First-principles data

According to r2SCAN+rVV10, Cr3Te4 (space group C2/m) has a F_vib including zero-point energy at 50 K of 25 meV atom⁻¹, a F_vib including zero-point energy at 100 K of 20 meV atom⁻¹, a F_vib including zero-point energy at 200 K of -3 meV atom⁻¹, a F_vib including zero-point energy at 298 K of -37 meV atom⁻¹, a F_vib including zero-point energy at 600 K of -186 meV atom⁻¹ and a F_vib including zero-point energy at 1000 K of -444 meV atom⁻¹.
At the hybrid DFT (HSE06) level, PaZrN₃ (space group C2/m) shows a calculated smallest valence-to-conduction band separation at the same k-point of 2.50 eV, a calculated Eg (with SOC) of 2.25 eV and a calculated smallest same-k valence-to-conduction gap with SOC of 2.49 eV.
According to PET-MAD-S 1.6 (machine-learned potential), L12 Pt₃Ag (space group Pm-3m) (uniaxially strained by +2.25% along [111]) has a volume of 16 Å3/atom. Experimentally, unstrained Pt3Ag (Pm-3m) has a volume of 14.83 Å³/atom (diffraction).
At the DFT (PBEsol) level, Sr₂Au₃As (space group Fmmm) shows a bulk modulus K of 62 GPa.
According to DFT (r2SCAN), AgCuHgGeTe₄ (space group I-4) has a Young's modulus (Y) of 48 GPa.
At the the study of adsorption in HSE06 (starting from r2SCAN's structures) level, the (001) surface of IrCu (space group P4/nmm) shows an energy of adsorption of CO from the Heyd–Scuseria–Ernzerhof (HSE06) functional of -0.91 eV.
According to HSE06 + spin-orbit coupling, conduction electrons in AuGe₂S₂ (space group C2/m) has a thermopower S with 1e+18 carriers/cm³ at room temperature of 16 μV K⁻¹, a thermopower S with 1e+19 carriers/cm³ at room temperature of 16 μV K⁻¹, a thermopower S with 1e+20 carriers/cm³ at room temperature of 16 μV K⁻¹ and a thermopower S with 1e+21 carriers/cm³ at room temperature of 8 μV K⁻¹.
At the hybrid DFT (HSE06) level, Ta₂SiP₃ (space group P-4m2) shows a calculated energy band gap of 0.0 eV.